DFT results

compound; symmetry; case; theory; remark; result; measured
SrCaMgAg; F-43m, #216; -; r²SCAN; -; "elastic constant (C11) 38.2 GPa; elastic constant (C12) 21.3 GPa; elastic constant (C44) 11.0 GPa"; -
Ti2Si; I4/mcm, #140; -; HSE; -; theoretical band gap 0.00 eV; -
CuPd(110) on MgF2(101) (rutile structure); -; -; r2SCAN+rVV10 with HSE06 band edges; -; electron barrier 3.61 eV; -
LiRa3IrO6; C2/c, #15; -; r²SCAN; -; "energy above hull 0.0 meV/atom; cohesive energy 4.88 eV/atom; density 8.84 g/cm³; formation energy with spin-orbit coupling -2.144 eV/atom"; -
K2Cu2Cl5; Ima2, #46; -; r2SCAN+rVV10; -; net moment 0.07 μB per atom; -
Na4Y3CrS8; R-3m, #166; -; r²SCAN; -; "energy above hull 49 meV/atom; cohesive energy 4.61 eV/atom; density 3.22 g/cm³"; -
MoSeS; P-3m1; -; r2SCAN+rVV10; -; "mean linear thermal expansion (1000 K) 7.6 ppm/K; mean linear thermal expansion (1300 K) 7.7 ppm/K"; -
Ni6Ga8Al(10-11) slab; R-3, #148; 11.1 Å thick film; MACE-MPA-0 (machine-learned potential); -; surface energy 1.38 J/m²; -
AlP (110)/VSi2 interface; -; -; r²SCAN; -; interface energy 1.78 J/m²; -
AuSb3Se3; P21/m, #11; point defect Sn_Sb (next to 2 Au and 3 Se), 1 out of 12; r²SCAN; -; substitution energy -0.29 eV; -
PrCd3P3; P63/mmc, #194; -; HSE; -; "undoped Seebeck coefficient (a, 600 K) 40 μV/K; undoped Seebeck coefficient (a, 900 K) -13 μV/K"; -
Ba5Sn2Bi5; C2/m; -; r2SCAN+rVV10; -; states at the Fermi level 0.32 per eV per atom; -
PtAg3; P-6m2, #187; -; r²SCAN; -; resistivity times mean free path along worst axis 17.0 ×10⁻¹⁶ Ω m²; -
SrNi2Ir; R3m, #160; Ir-193 Moessbauer spectrometry; r²SCAN; -; isomer shift against Ir metal (Ir) 2.11 mm/s; -
Cd2OS; P3m1; at 2 GPa; optPBE-vdW; -; lowest optical phonon at the zone centre (negative if imaginary) 37.88 cm⁻¹; -
Na2YMnSe4; P2/m, #10; -; r²SCAN; -; "resistivity times mean free path along worst axis 143 ×10⁻¹⁶ Ω m²; spin polarisation of current 100 %"; -
ScVO4; C2/m, #12; -; r²SCAN; -; "electron density of states mass 4.8 m_e; effective density of conduction states at 300 K 2.6e+20 per cm³; distance to the next conduction band 0.09 eV; hole mass 4.6 m_e; hole density of states mass 11 m_e; effective density of valence states at 300 K 8.8e+20 per cm³"; -
BiGaCl; P-1, #2; -; r2SCAN+rVV10; -; energy of formation -0.58 eV per atom; -
ilmenite-type MgGeO3; R-3, #148; point defect Ge_i, under the most favorable growth conditions for the defect; r2SCAN with HSE06 band edges; further charges may be stable; formation energy with Fermi level in mid gap 4.22 eV; -
monoclinic Ga2S3; -; -; r²SCAN; -; static permittivity 9.1; Ga2S3 (γ, F-43m): static permittivity = 7.5 (298 K, infrared reflectivity)
Pb2Cu10O4(SeO3)4Cl7; Cm; -; r2SCAN+rVV10; -; "energy above hull 24 meV/atom; cohesive energy 3.80 eV/atom; density 4.63 g/cm³; formation energy with spin-orbit coupling -0.885 eV/atom"; -
CsYCd2Te4; C2/m, #12; bands: hse06, direction: fastest, kelvin: 300, field: 100, length: 50; ensemble Monte Carlo (on r2SCAN's valleys corrected by HSE06); still rising where the simulation ends; maximum drift velocity of electrons 0.30 10⁷ cm/s; -
orthorhombic IrSi; -; -; HSEsol+SOC; -; volume 13.7 Å³ per atom; volume = 13.99 Å³/atom (diffraction)
Cs2CeBr2Cl4; I4/mmm, #139; -; HSE; -; theoretical band gap 2.88 eV; -